cubic CsGeBr3 (Pm-3m), on the lattice of CsCdBr3 by DFT (PBE) → directionally averaged hole effective mass (harmonic mean) 0.081 m0
TlVO3 (Cm) by r2SCAN, of the electrons alone, at long wavelengths → birefringence magnitude 0.305, index of refraction 2.508
YB3C (Cmmm, No. 65) by r2SCAN meta-GGA → modulus of rigidity 115 GPa, Young modulus 278 GPa
B2 TiRu by DFT (PBE) → density of states N(E) averaged over approximately E_F ± 0.4 eV 0.300 states/eV per atom
MgZn2O3 (I-4m2), +1.5% uniaxial strain along [001] by B3LYP → calculated E_g^dir 3.566 eV [experiment: MgZn2O3 (alloy, P63mc): band gap 3.99 eV (film, optical transmission)]
PtAg (P63/mmc) by r2SCAN meta-GGA → total magnetic moment per atom 0.00 μB per atom
Zn3CrS4 (zinc chromium sulfide) (I222, No. 23) by r2SCAN+rVV10 → V/N 19.6 Å³ per atom
BaAlSiH (P3m1, No. 156) by PBEsol on HSE06 bands + spin-orbit coupling → spherically averaged electron mobility μ_n (300 K) 124.0 cm² V⁻¹ s⁻¹, 300 K electron mobility parallel to the basal plane 163.1 cm² V⁻¹ s⁻¹, 300 K electron mobility along the crystallographic c-axis 45.63 cm² V⁻¹ s⁻¹, electron mobility μ_e in the loading direction at T = 300 K 45.63 cm² V⁻¹ s⁻¹, average μ_e perpendicular to the stress direction at T = 300 K 163.1 cm² V⁻¹ s⁻¹, hole mobility at 300 K averaged over x, y and z 104.6 cm² V⁻¹ s⁻¹